We ran PET-OMAD-S (machine-learned potential) on ZrNi2Al [Fm-3m] and found that its B_0 is 152 GPa.
We ran DFT (PBE) on ordered Mg0.5Zn0.5O [#123] and found that its B_0 is 159 GPa.
We ran DFT (PBEsol) on Ti3NbN4 [P4/mmm] and found that its B_0 is 309 GPa.
When scheelite-type BaMoO4 [I41/a] is calculated with PET-OMAD-S (machine-learned potential), the B_0 is 60 GPa. Experiment gives BaMoO4 (I41/a) a bulk modulus of 56 GPa (scheelite, high-pressure synchrotron powder X-ray diffraction).
When W2RhAl5 [P4/mmm] is calculated with r2SCAN meta-GGA, the B_0 is 177 GPa.
We ran DFT (PBEsol) on BeZnSeTe [R3m] (-3% biaxial strain in the (0001) plane) and found that its B_0 is 76 GPa.
We ran r2SCAN+rVV10 on lithium monoboride (LiB) [#194] and found that its B_0 is 73 GPa. As measured, it has a bulk modulus of 48 GPa.
When B2 rhodium aluminide is calculated with DFT (PBEsol), the B_0 is 213 GPa.
We ran PET-OMAD-S (machine-learned potential) on OsRu2Ti3 [#164] and found that its B_0 is 215 GPa.
We ran MEAM (force field) on MnFeCo2 [P4/mmm] and found that its B_0 is 194 GPa.
We ran r2SCAN meta-GGA on BaAlSn [P63/mmc] and found that its B_0 is 40 GPa.
We ran DFT-LDA on CsCl-type YTl [Pm-3m] and found that its B_0 is 70 GPa.
We ran r2SCAN meta-GGA on NaThAu2Ge2 [P-3m1] and found that its B_0 is 46 GPa.
When L-antimony(III) oxyfluoride is calculated with r2SCAN+rVV10, the B_0 is 34 GPa.
When CoNiSi2 [#123] is calculated with DFT (PBEsol), the B_0 is 216 GPa.
When AsFe2Nb2Sb [#115] is calculated with PET-OMAD-S (machine-learned potential), the B_0 is 171 GPa.
When Cu2FeSiS4 [Pmn21] is calculated with r2SCAN meta-GGA, the B_0 is 85 GPa.
We ran r2SCAN meta-GGA on CsCeTa2O7 [P4/mmm] and found that its B_0 is 86 GPa.
When AlCdInO4 [#160] is calculated with PET-OMat-S (machine-learned potential), the B_0 is 145 GPa.
When IrPtSi2 [#11] is calculated with MACE-MPA-0 (machine-learned potential), the B_0 is 208 GPa.
We ran DFT (PBEsol) on aluminum antimonide (AlSb) and found that its B_0 is 54 GPa. Experimentally, AlSb (F-43m) has a bulk modulus of 57 GPa (zincblende, EDXD).
When PtSrZn2 [#63] is calculated with r2SCAN meta-GGA, the B_0 is 51 GPa.
When ordered Sc0.5Al0.5N [#166] is calculated with SevenNet-0 (machine-learned potential), the B_0 is 272 GPa.
When Cl6MnNi [#148] is calculated with r2SCAN+U+rVV10, the B_0 is 43 GPa.
When zincblende beryllium selenide (at 8 GPa) is calculated with DFT (PBEsol), the B_0 is 110 GPa. In experiments on BeSe (zinc blende (B3), F-43m) at ambient pressure, the bulk modulus is 92.2 GPa (powder, 300 K).
When zinc-blende GaP [F-43m] is calculated with DFT (PBEsol), the B_0 is 85 GPa. Measurements on GaP (F-43m) find a bulk modulus of 89.3 GPa.
We ran DFT (PBEsol) on nickel monoaluminide (NiAl) [#166] and found that its B_0 is 138 GPa. In the lab, NiAl (Pm-3m) shows a bulk modulus of 158 GPa.
When HfPd2Al [Fm-3m] (on the lattice of HfCu2Al) is calculated with DFT-LDA, the B_0 is 297 GPa.
We ran r2SCAN meta-GGA on BaHgTl [#194] and found that its B_0 is 30 GPa.
We ran DFT (PBE) on fcc strontium and found that its B_0 is 12 GPa. Measurements on it find a bulk modulus of 12 GPa (fcc).
When La2S2Se9Y4 [#6] (no spin) is calculated with r2SCAN meta-GGA, the B_0 is 70 GPa.
We ran r2SCAN+rVV10 on As7K4Li3O42Te7 [#143] and found that its B_0 is 55 GPa.